Simulation summary

| crystal | symmetry | case | measured | theory | remark | result |
|---|---|---|---|---|---|---|
| ScC(100) slab | No. 62 | top layer Sc, then Sc and 4 C | - | r2SCAN | - | surface energy 2.03 J/m² |
| W contact to AlAs(110) | - | - | - | r²SCAN with HSE06 band edges | this method failed a lab check: a barrier's change between two contacts on one III–V crystal; this method failed a lab check: a barrier's change between two nitrides or other such compounds on Si or Ge | n-type Schottky barrier 0.576 eV; p-type Schottky barrier 1.42 eV |
| TiN contact to InGaP<sub>2</sub>(001) | - | - | - | r2SCAN | - | interface energy per unit area 1.52 J/m² |
| Ti3GeC | Cmcm | (110) surface, 9.1 Å film | - | LDA | doubtful: it includes the strain energy of another functional's geometry | surface energy 2.88 J/m² |
| Fe<sub>2</sub>MnSi | No. 225 | - | saturation moment per atom 0.55 μB (polycrystal, 3 K, vibrating sample magnetometry) | r2SCAN | - | largest atom-resolved magnetic moment 2.76 μ_B; volume magnetization μ<sub>0M</sub> 0.00 T; abs((N_↑ − N_↓)/(N_↑ + N_↓)) at E<sub>F</sub> 0.00 %; ferromagnetic stabilization energy relative to the lowest competing magnetic order -50 meV per magnetic atom |
| K<sub>3</sub>Ta(O<sub>2</sub>)<sub>4</sub> | No. 121 | - | - | r²SCAN shifted to the HSE06 gap | - | n<sub>o</sub>(589 nm) 1.65; n<sub>c</sub>(589 nm) 1.76 |
| Al2Ag2STeSe2 | C2, monoclinic | -0.5% biaxial strain in the (001) plane | - | HSE06 | - | calculated band gap E<sub>g</sub> 2.34 eV |
| AgAuF<sub>4</sub> | No. 15 | - | - | r²SCAN+rVV10 shifted to the HSE06 gap | - | zero-frequency electronic refractive index 1.86; high-frequency dielectric constant 3.45; n(589 nm) 1.91; optical birefringence (λ → ∞) 0.208; refractive-index anisotropy at 589 nm 0.262; Abbe number 18 |